* cubic antiperovskite AuK$_3$O, -0.5% biaxial strain in the (001) plane: MACE-MPA-0+D3(BJ) (machine-learned potential) V/N 27.4 A^3/atom [experiment: unstrained AuK3O (Pm-3m): volume 28.78 Å³/atom (diffraction)]
* zinc-blende ZnS [F$\bar{4}$3m], +0.8% biaxial strain in the (001) plane: Stillinger-Weber (force field) V/N 19.9 A^3/atom [experiment: unstrained ZnS (F-43m): volume 19.84 Å³/atom (diffraction)]
* rock-salt YN: r²SCAN V/N 14.7 A^3/atom [experiment: volume 14.50 Å³/atom (diffraction)]
* barium vanadium sulfide BaV$_3$S$_6$ [P$\bar{1}$]: r²SCAN V/N 23.2 A^3/atom
* pyrite-type OsS$_2$ [Pa$\bar{3}$]: PET-OMat-S (machine-learned potential) V/N 15.1 A^3/atom [experiment: volume 14.79 Å³/atom (diffraction)]
* rubidium palladium vanadium fluoride RbPdVF$_6$ [F$\bar{4}$3m]: r2SCAN+U V/N 15.6 A^3/atom
* NiAs-type VP: SevenNet-0 (machine-learned potential) V/N 13.4 A^3/atom [experiment: volume 13.62 Å³/atom (diffraction)]
* cesium iron fluoride CsFeF$_4$ [P4/nmm]: r2SCAN+U V/N 16.7 A^3/atom